First-principles data

| Compound | Symmetry | System | Functional | Remark | Result | measured |
|---|---|---|---|---|---|---|
| C12H6Li2O4 | P21/c | n-type conduction | r²SCAN+SOC | - | Seebeck coefficient at 600 K and a carrier concentration of 1e+18 cm⁻³ -750 μV/K; Seebeck coefficient at 600 K and a carrier concentration of 1e+19 cm⁻³ -552 μV/K; Seebeck coefficient at 600 K and a carrier concentration of 1e+20 cm⁻³ -353 μV/K; Seebeck coefficient at 600 K and a carrier concentration of 1e+21 cm⁻³ -154 μV/K | - |
| KTl(CN)4 | I41/a | - | DFT-r2SCAN | - | average volume per atom 20.7 Å³/atom | volume 21.34 Å³/atom (295 K, diffraction) |
| Li2HfZr3N6 | Cm | - | PET-OMat-S (machine-learned potential) | - | GH 68.55 GPa; aggregate Young's modulus Y (VRH) 174.6 GPa; highest zone-center phonon frequency of the computed cell 664.8 cm⁻¹; LiHf2N3–LiZr2N3 mixing energy (P-3m1 endmembers as reference) 0.959 meV atom⁻¹; VRH Poisson's ratio 0.274; polycrystalline longitudinal sound velocity 5.857 km/s | - |
| Cu2NiGeO4 | Fmm2 | - | r²SCAN+U | - | average volume per atom 11.6 Å³/atom | - |
| KCdTiCl6 | C2/c | - | DFT-HSE06 | - | size of the largest magnetic moment inside any titanium atomic sphere 0.83 μB | - |
| Cd0.625Mg0.375S0.75Te0.25/InAs0.5P0.5 heterojunction on a (110) InP substrate | - | - | HSE06+SOC | - | VBO (first layer − the second layer) -0.731 eV; calculated energy gap of the first layer 1.887 eV; calculated energy gap of the second layer 0.860 eV | - |
| CaPd8Cu4 | I4/mmm | - | DFT-r2SCAN | - | ΔEf -0.25 eV atom⁻¹ | - |
| Cd3Hg2STe4 | P1 | substitutional indium on the cadmium site (next to 4 Te), substitution level 1/9 | DFT-r2SCAN | doubtful | substitution energy E_sub 0.73 eV | - |
| Li2CaMgBr5Cl | P1 | - | DFT-r2SCAN | - | average volume per atom 25.4 Å³/atom | - |
| Cu10Mn2Sb4S13 | I-42m | - | r²SCAN shifted to the HSE06 gap | - | refractive index in the long-wavelength limit 3.03; ε∞ 9.20; RI at 589 nm 3.68; Δn(λ → ∞) 0.003; double refraction for 589 nm light 0.106; absorption threshold for vertical transitions at α = 1 μm⁻¹ 1.85 eV | - |
| Ag8BiRh7S16 | Cm | - | HSEsol | - | average volume per atom 19.5 Å³/atom | - |
| La6Al2SiSe14 | P3 | - | r²SCAN+rVV10 | - | m* of holes parallel to the (001) plane 1.6 m_0; c-axis hole mass mh,c 0.36 m_0 | - |
| Cd3SeTe2 | C2/c | - | DFT-PBEsol | - | ΔEf -0.32 eV atom⁻¹ | - |
| KSrLaTe7 | Cmcm | - | rev-vdW-DF2 | - | magnetic moment per atom 0.00 μ_B/atom | - |
| HfNiAl | P-62m | [1-100] axis strained uniaxially by -2.4% | DFT-r2SCAN | - | average volume per atom 15.3 Å³/atom | - |
| FeAm3O6 | Cmc21 | - | r²SCAN+U shifted to the HSE06 gap | - | refractive index in the long-wavelength limit 2.47; ε∞ 6.09; RI at 589 nm 3.01; Δn(λ → ∞) 0.096; double refraction for 589 nm light 0.203; absorption threshold for vertical transitions at α = 1 μm⁻¹ 2.22 eV | - |
| Co2FeF8 | Fmm2 | - | r²SCAN+U shifted to the HSE06 gap | - | refractive index at 589 nm for light polarized along a 1.73; real part of the refractive index for E ∥ b at 589 nm 1.84; refractive index at 589 nm for light polarized along c 1.86 | - |
| Cr4TiSe8 | P-3m1 | - | DFT-r2SCAN | - | normalized volume derivative of the magnetic moment, (V/M)(dM/dV) 0.66; hydrostatic bulk modulus 46.8 GPa | - |
| La2ScIr4As3 | P-4m2 | - | DFT-r2SCAN | - | ΔEf -0.96 eV atom⁻¹ | - |
| Sc6Hf3C6Sb2 | P-31m | - | DFT-r2SCAN | - | G-modulus 74 GPa; elastic modulus (E) 184 GPa | - |
| YNiAl2 | Cmcm | - | DFT-r2SCAN | - | pressure derivative of the highest mode frequency 4.5 cm-1/GPa; mode Grüneisen parameter of the highest-frequency phonon 1.18; minimum phonon Gruneisen parameter with a low-frequency cutoff of 50 cm-1 0.64; B0 95 GPa | - |
| ordered Cd0.2Zn0.8O | I-4m2 | zinc vacancy defect, crystallographic site 4e at (0, 0, 0.2), synthesis conditions most favoring the defect | r²SCAN with HSE06 band edges | - | ΔEf(q = +2) with the Fermi energy at the VBM 4.08 eV; ΔEf(q = -2) with the Fermi energy at the VBM 6.66 eV | - |
| zinc-blende AgI | - | - | BLYP | of the electrons alone, at long wavelengths | refractive index 2.21; optical anisotropy Δn 0.000 | refractive index 2.22 (sphalerite, at 589 nm); AgI (iodyrite, P63mc): size of the birefringence 0.01 (single crystal, at 589 nm) |
| Zn3In2Te2 | R-3m | - | AM05 | doubtful: it includes the strain energy of another functional's geometry | ΔEf 0.05 eV atom⁻¹ | - |
| La4ZnTe3 | Cmmm | - | r²SCAN+rVV10 | - | G-modulus 26.9 GPa; elastic modulus (E) 69.4 GPa; Poisson's ratio 0.29; ρ_calc 6.31 g/cm^3; hydrostatic bulk modulus 55.5 GPa; universal elastic anisotropy (AU) 2.8 | - |
| Zr2NiP2 | P63/mmc | - | DFT-r2SCAN | - | % change in a per 1% change in cell volume 0.25; percent c-axis strain at 1% volumetric strain 0.49 | - |
| sodium arsenide (0001) with a ruthenium aluminide (111) overlayer | - | - | r²SCAN+rVV10 with HSE06 band edges | this method failed a lab check: a barrier's change between two metals on one substrate | n-type SBH -0.45 eV; p-type SBH 1.17 eV | - |
| Hf3NbRu4 | Pmmm | - | DFT-r2SCAN | - | 11 component of the elastic stiffness tensor in Voigt notation 366 GPa; 12 component of the elastic stiffness tensor in Voigt notation 144 GPa; 13 component of the elastic stiffness tensor in Voigt notation 145 GPa; 22 component of the elastic stiffness tensor in Voigt notation 338 GPa; 23 component of the elastic stiffness tensor in Voigt notation 171 GPa; 33 component of the elastic stiffness tensor in Voigt notation 341 GPa | - |
| CrMnAl24 | C2/m | - | DFT-r2SCAN | - | 44 component of the elastic stiffness tensor in Voigt notation 68.7 GPa; 55 component of the elastic stiffness tensor in Voigt notation 60.8 GPa; 66 component of the elastic stiffness tensor in Voigt notation 68.2 GPa; 15 component of the elastic stiffness tensor in Voigt notation -0.6 GPa; 25 component of the elastic stiffness tensor in Voigt notation 0.8 GPa; 35 component of the elastic stiffness tensor in Voigt notation -0.1 GPa | - |
| HfNbCN (11-20) | P3m1 | t_film = 7.8 Å | DFT (LDA) | - | mean density of states in a window of roughly ±0.2 eV centred on EF 0.558 states/eV per atom | - |
| SrAu4Cd2 | I4/mmm | - | DFT-r2SCAN | - | Fermi-level density of states g(EF) in the presence of SOC 0.24 per eV per atom | - |
| Sc6SnP2S3 | C2/m | - | DFT-r2SCAN | - | interband ε2 at 0.5 eV 32; interband ε2 at 0.75 eV 13; interband ε2 at 1 eV 11; interband ε2 at 1.25 eV 9.4; interband ε2 at 1.5 eV 9.9; interband ε2 at 2 eV 11 | - |